## Al2Ge2O7 (C2/c)
DFT-r2SCAN results
r2SCAN-BTE κl ∥ a at 300 K: 12.02 W m⁻¹ K⁻¹
BTE-calculated b-direction phonon thermal conductivity κph at 300 K in r2SCAN: 12.14 W m⁻¹ K⁻¹
r2SCAN BTE lattice thermal conductivity along c at 300 K: 11.82 W m⁻¹ K⁻¹
cutoff MFP giving half of the total lattice thermal conductivity at 300 K by the BTE with the r2SCAN meta-GGA: 118.1 nm
Tr(κL)/3 of the isotopically pure material at 300 K (BTE, r2SCAN functional): 12.22 W m⁻¹ K⁻¹
4ph scattering rate Γ_4ph normalised by the total rate for heat-carrying modes at 300 K (BTE with r2SCAN force constants): 10.0 %

## Cu2Hf (P6/mmm)
DFT (LDA) results
electronic density of states near the Fermi level (within about 0.2 eV): 0.479 states/eV per atom
average electron speed at the Fermi level: 4.641 10⁵ m/s

## Al3CuPd2Y3 (P-62m)
DFT-r2SCAN results
enthalpy of formation: -0.77 eV/atom

## Ti3TeO8 (P1)
DFT-r2SCAN results
mh* (14° from b): 2.3 mₑ
effective hole mass along a direction tilted 17° from the normal to the a–b plane: 14 mₑ
valence-band hole effective mass at an angle of 9° to the reciprocal axis a*: 43 mₑ

## Al4GaP2As3 (I-4m2), +1.5% uniaxial strain along [110], other dimensions held
DFT-PBEsol results
min. optical phonon freq. at Γ (imag. as negative): 72.11 cm⁻¹
⟨ε∞⟩: 9.613
isotropically averaged refractive index n(λ → ∞): 3.100

## Bi2In6Ca3Sb (C2/m)
PET-OMat-S (machine-learned potential) results
volume per atom: 28.5 Å³/atom

## VBeK2Se4 (Fddd)
r2SCAN+rVV10 results
unscreened plasma frequency: 1.30 eV
RMS Fermi velocity: 2.39 ×10⁵ m/s
resistivity–mean free path product (ρλ): 72.0 ×10⁻¹⁶ Ω m²
min. plasma freq.: 0.39 eV
largest principal value of ωp: 2.19 eV
ρλ along the most favorable axis: 25.9 ×10⁻¹⁶ Ω m²

## Cu2O (Pn-3m), +3% uniaxial strain along [110]
DFT-PBEsol results
volume per atom: 12.5 Å³/atom
lab value: unstrained Cu2O (Pn-3m): volume 12.96 Å³/atom (diffraction)